formula & space group & functional & result & observed \\
\hline
CuAl3 & I4/mmm & GGA-PBEsol & lowest zone-center optical phonon frequency (negative if imaginary) 119.1 cm⁻¹; direction-averaged CLTE at 300 K 20.48 ×10⁻⁶ K⁻¹; linear thermal expansivity normal to the c-axis at 300 K 21.20 ×10⁻⁶ K⁻¹; CTE ∥ c at 300 K 19.05 ×10⁻⁶ K⁻¹; heat-capacity-weighted average of the mode Grüneisen parameters at 300 K 2.377; C_P(T = 300 K) 96.56 J/(mol K) & - \\
BLuSe3 & No. 167 & PET-OMAD-S (machine-learned potential) & lowest zone-center optical phonon frequency (negative if imaginary) 26.36 cm⁻¹; direction-averaged CLTE at 300 K 14.88 ×10⁻⁶ K⁻¹; heat-capacity-weighted average of the mode Grüneisen parameters at 300 K 1.586; C_P(T = 300 K) 111.80 J/(mol K); entropy (298.15 K) 185.65 J/(mol K) & - \\
K2PdBr4 & P4/mmm & GGA-PBEsol & lowest zone-center optical phonon frequency (negative if imaginary) 47.05 cm⁻¹; direction-averaged CLTE at 300 K 47.37 ×10⁻⁶ K⁻¹; linear thermal expansivity normal to the c-axis at 300 K 34.20 ×10⁻⁶ K⁻¹; CTE ∥ c at 300 K 73.72 ×10⁻⁶ K⁻¹; heat-capacity-weighted average of the mode Grüneisen parameters at 300 K 1.417; C_P(T = 300 K) 179.90 J/(mol K) & - \\
ReSi & P213 & GGA-PBEsol & lowest zone-center optical phonon frequency (negative if imaginary) 128.7 cm⁻¹; direction-averaged CLTE at 300 K 6.091 ×10⁻⁶ K⁻¹; heat-capacity-weighted average of the mode Grüneisen parameters at 300 K 1.825; C_P(T = 300 K) 45.08 J/(mol K); entropy (298.15 K) 53.46 J/(mol K) & - \\
D022 tantalum trialuminide (TaAl3) & - & GGA-PBEsol & lowest zone-center optical phonon frequency (negative if imaginary) 162.7 cm⁻¹; direction-averaged CLTE at 300 K 8.771 ×10⁻⁶ K⁻¹; linear thermal expansivity normal to the c-axis at 300 K 8.384 ×10⁻⁶ K⁻¹; CTE ∥ c at 300 K 9.545 ×10⁻⁶ K⁻¹; heat-capacity-weighted average of the mode Grüneisen parameters at 300 K 1.560; C_P(T = 300 K) 89.28 J/(mol K) & linear thermal expansion coefficient 11.7 10⁻⁶/K \\
NiAs-type palladium antimonide (PdSb) & - & GGA-PBEsol & lowest zone-center optical phonon frequency (negative if imaginary) 85.07 cm⁻¹; direction-averaged CLTE at 300 K 11.54 ×10⁻⁶ K⁻¹; linear thermal expansivity normal to the c-axis at 300 K 11.79 ×10⁻⁶ K⁻¹; CTE ∥ c at 300 K 11.03 ×10⁻⁶ K⁻¹; heat-capacity-weighted average of the mode Grüneisen parameters at 300 K 2.092; C_P(T = 300 K) 50.14 J/(mol K) & - \\
wurtzite ZnS & P63mc & GGA-PBEsol & lowest zone-center optical phonon frequency (negative if imaginary) 69.06 cm⁻¹; direction-averaged CLTE at 300 K 6.463 ×10⁻⁶ K⁻¹; linear thermal expansivity normal to the c-axis at 300 K 6.775 ×10⁻⁶ K⁻¹; CTE ∥ c at 300 K 5.840 ×10⁻⁶ K⁻¹; heat-capacity-weighted average of the mode Grüneisen parameters at 300 K 0.786; C_P(T = 300 K) 45.20 J/(mol K) & linear thermal expansion coefficient 6.2 10⁻⁶/K (wurtzite 2H, 298 K, average coefficient); ZnS (F-43m): heat capacity 46 J/(mol K) (298.15 K, evaluated table of thermochemical data); ZnS (zincblende, F-43m): Grüneisen parameter -0.14 (low-temperature limit, from thermal expansion) \\
beta-SrSi2 & I41/amd & GGA-PBEsol & lowest zone-center optical phonon frequency (negative if imaginary) 126.3 cm⁻¹; direction-averaged CLTE at 300 K 14.09 ×10⁻⁶ K⁻¹; linear thermal expansivity normal to the c-axis at 300 K 15.27 ×10⁻⁶ K⁻¹; CTE ∥ c at 300 K 11.74 ×10⁻⁶ K⁻¹; heat-capacity-weighted average of the mode Grüneisen parameters at 300 K 1.411; C_P(T = 300 K) 70.05 J/(mol K) & - \\